Computed values

Ni2Pd (space group Immm) by DFT-r2SCAN → ΔE_hull 55 meV atom⁻¹, cohesive energy of the solid 4.42 eV/atom, total DOS at the Fermi energy 1.31 per eV per atom, bare Sommerfeld coefficient 9.30 mJ/(mol K²), theoretical density 10.2 g/cm^3
cubic V3Fe (space group Fm-3m) by DFT-r2SCAN → ΔE_hull 23 meV atom⁻¹, cohesive energy of the solid 4.73 eV/atom, total DOS at the Fermi energy 0.66 per eV per atom, bare Sommerfeld coefficient 6.20 mJ/(mol K²), theoretical density 6.89 g/cm^3
Y2C3 (space group I-43d) by DFT-r2SCAN → ΔE_hull 70 meV atom⁻¹, cohesive energy of the solid 6.61 eV/atom, total DOS at the Fermi energy 0.24 per eV per atom, bare Sommerfeld coefficient 2.85 mJ/(mol K²), theoretical density 5.07 g/cm^3; vs measured: Sommerfeld coefficient 6.3 mJ/(mol K²) (Pu2C3 type), density 5.09 g/cm³ (Pu2C3 type, X-ray density; prepared at 70 kbar, 1300 C, X-ray diffraction)
tetragonal CaMgIn (space group I4/mmm) by DFT-r2SCAN → ΔE_hull 51 meV atom⁻¹, cohesive energy of the solid 2.43 eV/atom, total DOS at the Fermi energy 0.56 per eV per atom, bare Sommerfeld coefficient 3.96 mJ/(mol K²), theoretical density 3.51 g/cm^3
tetragonal Ca2Pt3Al4Ge (space group P-4m2) by DFT-r2SCAN → ΔE_hull 89 meV atom⁻¹, cohesive energy of the solid 4.87 eV/atom, total DOS at the Fermi energy 0.42 per eV per atom, bare Sommerfeld coefficient 9.9 mJ/(mol K²), theoretical density 7.43 g/cm^3, DFT+SOC formation energy -0.907 eV/atom
monoclinic MgPd3B (space group Cm) by DFT-r2SCAN → ΔE_hull 58 meV atom⁻¹, cohesive energy of the solid 4.52 eV/atom, total DOS at the Fermi energy 0.21 per eV per atom, bare Sommerfeld coefficient 2.50 mJ/(mol K²), theoretical density 8.40 g/cm^3
tetragonal CsCu4Se3 (space group P4/mmm) by DFT-r2SCAN → ΔE_hull 20 meV atom⁻¹, cohesive energy of the solid 3.44 eV/atom, total DOS at the Fermi energy 0.46 per eV per atom, bare Sommerfeld coefficient 8.64 mJ/(mol K²), theoretical density 6.14 g/cm^3
tetragonal Mo4Al3 (space group I4/mmm) by DFT-r2SCAN → ΔE_hull 75 meV atom⁻¹, cohesive energy of the solid 4.98 eV/atom, total DOS at the Fermi energy 0.49 per eV per atom, bare Sommerfeld coefficient 8.12 mJ/(mol K²), theoretical density 7.21 g/cm^3
monoclinic Sr5Al2Sn5 (space group C2/m) by DFT-r2SCAN → ΔE_hull 92 meV atom⁻¹, cohesive energy of the solid 3.28 eV/atom, total DOS at the Fermi energy 0.41 per eV per atom, bare Sommerfeld coefficient 11.6 mJ/(mol K²), theoretical density 4.65 g/cm^3, DFT+SOC formation energy -0.572 eV/atom
tetragonal Mg3Au2Ge (space group P4/mmm) by DFT-r2SCAN → ΔE_hull 78 meV atom⁻¹, cohesive energy of the solid 3.06 eV/atom, total DOS at the Fermi energy 0.29 per eV per atom, bare Sommerfeld coefficient 4.02 mJ/(mol K²), theoretical density 8.31 g/cm^3, DFT+SOC formation energy -0.423 eV/atom
Y7Ir2S2 (space group Imm2) by DFT-r2SCAN → ΔE_hull 62 meV atom⁻¹, cohesive energy of the solid 5.65 eV/atom, total DOS at the Fermi energy 0.53 per eV per atom, bare Sommerfeld coefficient 13.6 mJ/(mol K²), theoretical density 6.71 g/cm^3, DFT+SOC formation energy -1.194 eV/atom
Ba2RhPdSn4 (space group Amm2) by DFT-r2SCAN → ΔE_hull 0.0 meV atom⁻¹, cohesive energy of the solid 4.06 eV/atom, total DOS at the Fermi energy 0.42 per eV per atom, bare Sommerfeld coefficient 7.92 mJ/(mol K²), theoretical density 7.29 g/cm^3, DFT+SOC formation energy -0.721 eV/atom
orthorhombic ScCoRu (space group Imma) by DFT-r2SCAN → ΔE_hull 31 meV atom⁻¹, cohesive energy of the solid 5.36 eV/atom, total DOS at the Fermi energy 0.49 per eV per atom, bare Sommerfeld coefficient 3.42 mJ/(mol K²), theoretical density 7.54 g/cm^3
orthorhombic Cr2FeGe (space group Ama2) by DFT-r2SCAN → ΔE_hull 123 meV atom⁻¹, cohesive energy of the solid 3.79 eV/atom, total DOS at the Fermi energy 0.54 per eV per atom, bare Sommerfeld coefficient 5.08 mJ/(mol K²), theoretical density 7.29 g/cm^3
Pt5Zn4In (space group P4/mmm) by DFT-r2SCAN → ΔE_hull 46 meV atom⁻¹, cohesive energy of the solid 4.25 eV/atom, total DOS at the Fermi energy 0.21 per eV per atom, bare Sommerfeld coefficient 5.0 mJ/(mol K²), theoretical density 15.16 g/cm^3, DFT+SOC formation energy -0.551 eV/atom
monoclinic Pt3CuB (space group C2/m) by DFT-r2SCAN → ΔE_hull 2 meV atom⁻¹, cohesive energy of the solid 5.67 eV/atom, total DOS at the Fermi energy 0.33 per eV per atom, bare Sommerfeld coefficient 3.95 mJ/(mol K²), theoretical density 15.82 g/cm^3, DFT+SOC formation energy -0.218 eV/atom
monoclinic HfCo3P2 (space group C2/m) by DFT-r2SCAN → ΔE_hull 38 meV atom⁻¹, cohesive energy of the solid 5.35 eV/atom, total DOS at the Fermi energy 0.33 per eV per atom, bare Sommerfeld coefficient 4.74 mJ/(mol K²), theoretical density 9.61 g/cm^3, DFT+SOC formation energy -0.797 eV/atom
cubic Y6Pt13Al4 (space group Im-3m) by DFT-r2SCAN → ΔE_hull 0.0 meV atom⁻¹, cohesive energy of the solid 6.19 eV/atom, total DOS at the Fermi energy 0.27 per eV per atom, bare Sommerfeld coefficient 14.5 mJ/(mol K²), theoretical density 12.36 g/cm^3, DFT+SOC formation energy -1.256 eV/atom
tetragonal YRu2Zn2B (space group P4/mmm) by DFT-r2SCAN → ΔE_hull 0.0 meV atom⁻¹, cohesive energy of the solid 4.73 eV/atom, total DOS at the Fermi energy 0.45 per eV per atom, bare Sommerfeld coefficient 6.42 mJ/(mol K²), theoretical density 7.78 g/cm^3
trigonal CaZrRuO6 (space group P-31c) by DFT-r2SCAN → ΔE_hull 120 meV atom⁻¹, cohesive energy of the solid 5.80 eV/atom, total DOS at the Fermi energy 0.47 per eV per atom, bare Sommerfeld coefficient 9.90 mJ/(mol K²), theoretical density 4.58 g/cm^3
L12 YPt3 by DFT-r2SCAN → ΔE_hull 0.0 meV atom⁻¹, cohesive energy of the solid 6.35 eV/atom, total DOS at the Fermi energy 0.72 per eV per atom, bare Sommerfeld coefficient 6.76 mJ/(mol K²), theoretical density 16.28 g/cm^3, DFT+SOC formation energy -1.010 eV/atom; vs measured: formation enthalpy -348 kJ/mol (by direct synthesis calorimetry)
tetragonal SrAu3Ga (space group I4mm) by DFT-r2SCAN → ΔE_hull 17 meV atom⁻¹, cohesive energy of the solid 3.58 eV/atom, total DOS at the Fermi energy 0.41 per eV per atom, bare Sommerfeld coefficient 4.85 mJ/(mol K²), theoretical density 11.15 g/cm^3, DFT+SOC formation energy -0.597 eV/atom
orthorhombic CaAg2Bi2 (space group Cmcm) by r²SCAN+rVV10 → ΔE_hull 51 meV atom⁻¹, cohesive energy of the solid 3.07 eV/atom, total DOS at the Fermi energy 0.45 per eV per atom, bare Sommerfeld coefficient 5.35 mJ/(mol K²), theoretical density 8.98 g/cm^3, DFT+SOC formation energy -0.340 eV/atom
tetragonal HfCr2Al4 (space group I4/mmm) by DFT-r2SCAN → ΔE_hull 81 meV atom⁻¹, cohesive energy of the solid 4.23 eV/atom, total DOS at the Fermi energy 0.16 per eV per atom, bare Sommerfeld coefficient 2.66 mJ/(mol K²), theoretical density 5.91 g/cm^3, DFT+SOC formation energy -0.269 eV/atom
orthorhombic BaNi10P6 (space group Cmce) by DFT-r2SCAN → ΔE_hull 5 meV atom⁻¹, cohesive energy of the solid 4.74 eV/atom, total DOS at the Fermi energy 0.51 per eV per atom, bare Sommerfeld coefficient 20.6 mJ/(mol K²), theoretical density 6.74 g/cm^3
tetragonal LaCuIn5 (space group P4/mmm) by DFT-r2SCAN → ΔE_hull 25 meV atom⁻¹, cohesive energy of the solid 3.18 eV/atom, total DOS at the Fermi energy 0.43 per eV per atom, bare Sommerfeld coefficient 7.07 mJ/(mol K²), theoretical density 7.52 g/cm^3
tetragonal ZrRhAuZn (space group I-4m2) by DFT-r2SCAN → ΔE_hull 78 meV atom⁻¹, cohesive energy of the solid 4.61 eV/atom, total DOS at the Fermi energy 0.19 per eV per atom, bare Sommerfeld coefficient 1.80 mJ/(mol K²), theoretical density 11.62 g/cm^3, DFT+SOC formation energy -0.622 eV/atom
monoclinic Sr2Pd6GaGe (space group C2/m) by DFT-r2SCAN → ΔE_hull 64 meV atom⁻¹, cohesive energy of the solid 4.13 eV/atom, total DOS at the Fermi energy 0.31 per eV per atom, bare Sommerfeld coefficient 7.3 mJ/(mol K²), theoretical density 7.64 g/cm^3
tetragonal MgHfSb (space group P4/nmm) by DFT-r2SCAN → ΔE_hull 0.0 meV atom⁻¹, cohesive energy of the solid 4.06 eV/atom, total DOS at the Fermi energy 0.23 per eV per atom, bare Sommerfeld coefficient 1.65 mJ/(mol K²), theoretical density 7.91 g/cm^3, DFT+SOC formation energy -0.516 eV/atom
tetragonal Ru2NbSn (space group I4/mmm) by DFT-r2SCAN → ΔE_hull 21 meV atom⁻¹, cohesive energy of the solid 5.89 eV/atom, total DOS at the Fermi energy 0.42 per eV per atom, bare Sommerfeld coefficient 3.96 mJ/(mol K²), theoretical density 10.71 g/cm^3, DFT+SOC formation energy -0.312 eV/atom
rhombohedral Al8BC5 (space group R-3m) by DFT-r2SCAN → ΔE_hull 59 meV atom⁻¹, cohesive energy of the solid 5.37 eV/atom, total DOS at the Fermi energy 0.22 per eV per atom, bare Sommerfeld coefficient 7.4 mJ/(mol K²), theoretical density 2.88 g/cm^3
monoclinic FrReBr6 (space group C2/c) by r²SCAN+rVV10 → ΔE_hull 13 meV atom⁻¹, total DOS at the Fermi energy 0.55 per eV per atom, bare Sommerfeld coefficient 10.32 mJ/(mol K²), theoretical density 5.80 g/cm^3, DFT+SOC formation energy -0.819 eV/atom